DFT results

compound; symmetry; case; experiment; method; remark; result
Zr5Sb3As; P63/mcm; -; -; r2SCAN meta-GGA; -; "ωp 3.17 eV; Fermi-surface rms average of vF 3.48 ×10⁵ m/s; product of resistivity and mean free path 18.6 ×10⁻¹⁶ Ω m²; smallest intraband plasma frequency 2.85 eV; Drude plasma energy (maximum over directions) 3.71 eV; resistivity–mean free path product along the best axis 13.8 ×10⁻¹⁶ Ω m²"
Sr3Ba2As4; P21/c; -; -; r2SCAN+rVV10; -; "single-crystal elastic constant C11 65.2 GPa; single-crystal elastic constant C12 19.3 GPa; single-crystal elastic constant C13 28.1 GPa; single-crystal elastic constant C22 77.3 GPa; single-crystal elastic constant C23 27.2 GPa; single-crystal elastic constant C33 79.8 GPa"
Ag4TaSb3O12; R3m; (10-17) surface; -; r2SCAN meta-GGA; may be polar; E_surf 1.2 J/m2
breathing pyrochlore Cr4InCuSe8; -; tetrahedral spin order; -; DFT-LDA; -; "largest local spin magnetic moment μ_spin 2.616 μB; magnetic energy difference ΔE vs. the FM-start calculation 29.16 meV per Cr atom"
ordered Sr0.5Ca0.5F2; I41/amd; -; -; r2SCAN meta-GGA; -; "single-crystal elastic constant C11 147 GPa; single-crystal elastic constant C12 50.2 GPa; single-crystal elastic constant C13 48.2 GPa; single-crystal elastic constant C33 144 GPa; single-crystal elastic constant C44 33.2 GPa; single-crystal elastic constant C66 31.3 GPa"
TmSrCsBr6; P312; -; -; r2SCAN+rVV10; -; "electron eff. mass (ab plane) 4.1 mₑ; electron effective mass along c 3.0 mₑ"
ordered Cd0.8Hg0.2Se; I-4m2; -; -; PET-OMat-S (machine-learned potential); -; lowest Γ-point phonon frequency excluding acoustic modes (imaginary reported as negative) 23.94 cm-1
Ba2Au5Bi3; Ibam; -; -; r2SCAN+rVV10; -; g(EF) 0.31 per eV per atom
Fe3Co4; C2/m; (11-2) surface; -; r2SCAN meta-GGA; -; work function 4.9 eV
NiRb3O2; P42/mnm; ferromagnetic (001) planes stacked antiferromagnetically; -; GGA-PBEsol; -; atomic volume 23 Å3/atom
FeCaP; P4/nmm; -; -; r2SCAN+rVV10; -; "magnetisation μ0M 0.66 T; spin polarization at EF -46 %"
CaGe4O9; C2; Li on Ca's site; -; HSE06 hybrid DFT; -; "(0/−) level relative to the valence band maximum 1.03 eV; (0/−) level's depth below the conduction band minimum 4.14 eV"
Mo2ScCsO8; P-3m1; Mg substitutional on Sc, in the growth limit that most favours this defect; -; r2SCAN with HSE06 band edges; further charges may be stable; "charge-state +1 formation energy (EF at the VB maximum) 2.25 eV; charge-state 0 formation energy (EF at the VB maximum) 1.81 eV; charge-state -1 formation energy (EF at the VB maximum) 3.22 eV"
Fe2Ge3; P-4c2; -; -; HSE06 hybrid DFT; HSE06's gap comes out well under the semilocal one, so its electrons may have settled in another state; calculated energy gap 0.1 eV
ZnInON; Pmc21; -; -; r2SCAN shifted to the HSE06 gap; -; "calculated offset of the absorption onset above the band gap 0.02 eV; direct absorption edge (α = 10 μm⁻¹) 2.13 eV; coefficient of direct absorption for 589 nm light 9.8 per μm; photovoltaic efficiency limit of a 0.5 μm film from direct optical transitions 32.8 %"
monoclinic Cu2SiS3; Cc; +1.8% shear strain between [010] and [100]; -; MACE-MPA-0 (machine-learned potential); -; "strain energy 0.667 meV/atom; τ 0.667 GPa"
WO2F2; Cmcm; for T = 300 K; -; r2SCAN+rVV10; -; "median mean free path of heat-carrying phonons 8.4 nm; median group velocity of heat-carrying phonons 2.8 km s⁻¹; median lifetime of the phonons responsible for heat conduction 2.5 ps"
η′-Sn5Cu6; -; -; volume 17.78 Å³/atom (diffraction); r2SCAN+rVV10; -; atomic volume 17 Å3/atom
GaRuNiV; F-43m; -; -; r2SCAN meta-GGA; -; "closest Ni–Ga contact distance 2.55 Å; closest V–Ni contact distance 2.55 Å; closest V–Ru contact distance 2.55 Å"
(100)-oriented C2H6CdO6 surface; P21/c; H termination above O and H, from the bulk band edges; -; HSE06 hybrid DFT; -; surface IP 7.5 eV
AgMgVO4; Pnma; Mo on V's site; -; r2SCAN with HSE06 band edges; further charges may be stable; "(+/0) level relative to the valence band maximum 2.96 eV; (+/0) level's depth below the conduction band minimum 0.86 eV"
benitoite-type MgKP3O9; -; vacant O site, 12l Wyckoff site, x = 0.07, y = 0.41, z = 0.12; -; r2SCAN with HSE06 band edges; further charges may be stable; "(2+/+) level relative to the valence band maximum 1.34 eV; (2+/+) level's depth below the conduction band minimum 5.67 eV; (+/0) level relative to the valence band maximum 1.72 eV; (+/0) level's depth below the conduction band minimum 5.30 eV"
rock-salt MgS; Fm-3m; -; -; r2SCAN+D3; -; "c33 162 GPa; c44 61.5 GPa; c66 61.5 GPa"
(131)-oriented Ru5Zr2Si3 surface; Cmc21; -; -; r2SCAN meta-GGA; -; E_surf 2.4 J/m2